Computed values

Crystal  Space group  System  Theory  Remark  Magnetic moment per atom [μB per atom]  observed
UCuSn  P6$_{3}$/mmc  -  HSE06  -  0.9  -
NaCu$_{2}$F$_{6}$  C2/m  -  r²SCAN  -  0.3  -
Sr$_{4}$CrFeO$_{6}$  C2/m  -  r²SCAN  not the ground state; doubtful: the run may have ended in a false, metastable or unconverged electronic or spin state  0.5  -
Fe$_{5}$Co$_{4}$Ni  P4/m  +4.5% shear strain between [100] and [001]  optPBE-vdW  -  2.1  unstrained Fe5Co4Ni (alloy, Im-3m): saturation moment per atom 2.126 μB (300 K, VSM saturation at room temperature)